Computed values

Calculations on Al3InP2Sb2 (C2) with r²SCAN yield a calculated band gap of 1.43 eV.
Calculations on Sr4V2O21Se6 (Fdd2) with HSEsol yield a calculated band gap of 4.23 eV. In the lab, Sr4V2O21Se6 (Fdd2) shows a band gap of 2.66 eV (powder, UV-vis diffuse reflectance).
With B3LYP, we obtain for chalcopyrite ZnGeP2 (I-42d) a calculated band gap of 2.15 eV. Experiment gives it a band gap of 2.1 eV (chalcopyrite).
With HSE, we obtain for the (110) surface of V2Ir3Al (P4/mmm) (7.9 Å film) a calculated band gap of 0.00 eV.